Computed values

Al3Hf2NiRh2Ti [Amm2, no. 38] by rev-vdW-DF2 → near-Fermi-level density of states (DOS, window half-width ≈ 0.4 eV) 0.528 states/eV per atom
Ag2CuO6Pt2 [C2/m, no. 12] by r2SCAN+U → number of electrons in occupied 2p states per O atom 4.9, oxygen 2p band centre (filled states only, valence band top at zero) -4.30 eV
Ca2Ni5Cu5 [Pmmm] by DFT-r2SCAN → Ca 3d partial density of states at the Fermi level per eV per Ca atom 0.098, Ni 3d partial density of states at the Fermi level per eV per Ni atom 0.73, Cu 3d partial density of states at the Fermi level per eV per Cu atom 0.10
As5LaW2 [P-1, no. 2] by r2SCAN+rVV10 → average volume per atom 19.7 A^3/atom
ZrGeO4 [I41/a], Ge on Zr's site by r2SCAN with HSE06 band edges (remark: further charges may be stable) → photoluminescence linewidth at 300 K for recombination of a valence-band hole with the defect in charge state -2 0.66 eV
SrGaCmO4 [I4mm, no. 107] by DFT-r2SCAN → effective mass of electrons 1.10 m0
AuPSr2 [R3m, no. 160] by r2SCAN+rVV10 → formation enthalpy -0.97 eV/atom
AuBiIn2Sn [P3m1, no. 156], biaxially strained by +3% in the (0001) plane by HSE12s → calculated bandgap energy 0.00 eV
Al6Hf3Ti4Zr [Imm2, no. 44] by MACE-MPA-0 (machine-learned potential) → K_0 107 GPa
Ir2BeSi [Fm-3m], (100) surface by DFT-r2SCAN → vacuum work function 4.66 eV
Cd7MgTe8 [F-43m, no. 216], Li(Mg) by DD-RSH-CAM (remark: further charges may be stable) → charge-state transition level (-1/+1) referenced to the VBM 0.16 eV, charge-state transition level (-1/+1) under the CBM 2.04 eV
Ba4AlBi4 [P42/nmc] by r2SCAN+rVV10 → principal component of the electric field gradient at the barium site -3.31 ×10²¹ V/m², electric field gradient asymmetry η at the barium nucleus 0.82, magnitude of the Ba quadrupole coupling constant 18.9 MHz, max. NQR freq. (Ba) 10.4 MHz, principal component of the electric field gradient at the aluminum site 0.27 ×10²¹ V/m², electric field gradient asymmetry η at the aluminum nucleus 0.00
MnPt15In4 [P4/mmm] by DFT-r2SCAN → magnitude of the Mn spin magnetic moment with spin-orbit coupling 4.06 Bohr magnetons, net μ_spin (SOC) 4.38 μB per formula unit
beta-HNSr by DFT-r2SCAN → α_e 2.82, conduction-band polaron binding energy 150 meV, polaronic electron mass 1.3 m0, hole Fröhlich parameter α_h 3.34, binding energy E_pol of a hole polaron 178 meV, m* (hole polaron) 2.2 m0
CaCuFTe [P4/nmm, no. 129], biaxially strained by -1.5% in the (001) plane by DFT-PBEsol → lowest zone-center optical phonon frequency (negative if imaginary) 53.25 cm-1
Nb3PdS6 [P6_322, no. 182] by DFT-r2SCAN → volumetric mass density 5.28 g/cm^3
scheelite-type GeHfO4 by DFT-r2SCAN → shortest Ge–O distance 1.77 Å, shortest Hf–O distance 2.13 Å
Br4LiTl [I-4, no. 82] by r2SCAN+rVV10 shifted to the HSE06 gap → n_∞ 2.00, optical permittivity ε_opt 3.98, n at 589 nm 2.13, birefringence in the long-wavelength limit 0.001, birefringence at 589 nm 0.000, V_d 7.8
BiNbO6Pb2 [C2/m, no. 12] by DFT-r2SCAN → transverse elastic wave velocity in the polycrystal 2.074 km s⁻¹, Debye temperature from elastic wave velocities 281.5 K
CuPd2Pt9 [P4/mmm, no. 123] by DFT-r2SCAN → magnitude of the Pd spin magnetic moment with spin-orbit coupling 0.00 Bohr magnetons, net μ_spin (SOC) 0.00 μB per formula unit
BMg3N3 [P6_3/m, no. 176], pressurized to 6 GPa by DFT-r2SCAN → average volume per atom 9.7 A^3/atom [lab value: BMg3N3 (P63/mmc) at ambient pressure: volume = 12.46 Å³/atom (diffraction)]
Ba2CuAuO4 [C2/m] by AM05 → calculated bandgap energy 0.88 eV
AlGeSiTi2 [Imm2, no. 44] by DFT-r2SCAN (remark: without LO-TO splitting) → highest-frequency Γ mode without LO–TO splitting 460 cm-1
CaF2 [Fm-3m], Ni migration by the interstitial mechanism, fluorite-type, charge +2, unpaired electrons: 2 by DFT-HSE06 → barrier to long-range migration in three dimensions 2.01 eV
Al4O9V2 [P-3c1, no. 165] by r2SCAN+U → distance to the convex hull 36 meV per atom, volumetric mass density 4.31 g/cm^3
InS3Y [Ama2, no. 40] by r2SCAN+rVV10 and r2SCAN → peak center of the strongest Raman line 289 cm-1, integrated intensity of the strongest Raman line as a percentage of the total 31, scattering efficiency of the most intense Raman band 1100 ×10⁻⁹ per cm per sr, differential Raman cross section per unit volume summed over all lines 3500 ×10⁻⁹ per cm per sr, directionally averaged high-frequency permittivity 5.07
Ba2CoO8P2 [P2_1/c, no. 14] by r2SCAN+U → distance to the convex hull 11 meV per atom, volumetric mass density 4.54 g/cm^3
C10H6Cl2N2O2 [P2_1/c, no. 14] by r2SCAN+rVV10 → number of electrons in occupied 2p states per C atom 2.5, carbon 2p band centre (filled states only, valence band top at zero) -5.54 eV, number of electrons in occupied 1s states per H atom 0.6, hydrogen 1s band centre (filled states only, valence band top at zero) -6.07 eV, number of electrons in occupied 2p states per O atom 4.2, oxygen 2p band centre (filled states only, valence band top at zero) -6.00 eV
cinnabar-type HgSe(11-20), terminated by Se over 2 Hg, from the bulk band edges by r2SCAN+rVV10 → surface electron affinity 4.82 eV
RhSi2YZn [I-4m2, no. 119] by DFT-r2SCAN → N(E_F) 0.35 per eV per atom
AlPtSr2 [Amm2, no. 38] by DFT-r2SCAN → ε_2^inter(3 eV) 5.5, ε_2^inter(5 eV) 4.4
AgAu5Zn2 [I4/mmm] by PET-MAD-S 1.6 (machine-learned potential) (remark: without LO-TO splitting) → highest-frequency Γ mode without LO–TO splitting 175 cm-1